Simulation summary

At the r2SCAN meta-GGA level, monoclinic Sc4Ni3Pt2 in C2/m shows an E above hull of 77 meV/atom, a cohesive energy (E_coh) of 5.38 eV atom⁻¹, a DOS at the Fermi level of 0.61 per eV per atom, a bare Sommerfeld coefficient of 12.96 mJ/(mol K²), a density ρ of 8.48 g/cm3 and a SOC-corrected formation energy of -0.776 eV atom⁻¹. At the PBEsol+DMFT level, monoclinic Ta5Co in C2/m shows a linear specific heat coefficient γ of 11.298 mJ/(mol K²). At the r²SCAN+rVV10 level, a-(Ta2O5)0.421(La2O3)0.167(SiO2)0.286(TiO2)0.127 (remark: a learned potential made the glass) shows a phonon entropy at 300 K of 2.43 k_B per atom and a zero-point energy (ZPE) of 74.1 meV/atom. At the r2SCAN meta-GGA level, tetragonal Zr5Ni4Al in P4/m shows an E above hull of 15 meV/atom, a cohesive energy (E_coh) of 5.53 eV atom⁻¹, a DOS at the Fermi level of 0.59 per eV per atom, a bare Sommerfeld coefficient of 14.0 mJ/(mol K²) and a density ρ of 7.01 g/cm3. In experiments on ScS (Fm-3m), the Sommerfeld coefficient is 5.16 mJ/(mol K²) (below 9 K, from the specific heat, on a polycrystal). According to r²SCAN with the coupling to phonons, ScS in P63/mmc has a r2SCAN electronic specific heat coefficient γ, including any spin-orbit correction of 2.40 mJ/(mol K²). According to r2SCAN meta-GGA, trigonal ordered Hf1.5Ti0.5SnC in P3m1 has an E above hull of 14 meV/atom, a cohesive energy (E_coh) of 6.50 eV atom⁻¹, a DOS at the Fermi level of 0.40 per eV per atom, a bare Sommerfeld coefficient of 3.80 mJ/(mol K²), a density ρ of 10.48 g/cm3 and a SOC-corrected formation energy of -0.812 eV atom⁻¹. According to r2SCAN meta-GGA, MnP-type MoAs in Pnma has an isochoric heat capacity CV at T = 50 K of 9.6 J/(mol K), an isochoric heat capacity CV at T = 100 K of 27.6 J/(mol K), an isochoric heat capacity CV at T = 200 K of 42.2 J/(mol K), an isochoric heat capacity CV at T = 298 K of 46.2 J/(mol K), an isochoric heat capacity CV at T = 600 K of 49.0 J/(mol K) and an isochoric heat capacity CV at T = 1000 K of 49.6 J/(mol K). At the PBEsol+DMFT level, tetragonal VTa in P4/nmm (in the VW lattice) shows a linear specific heat coefficient γ of 8.074 mJ/(mol K²).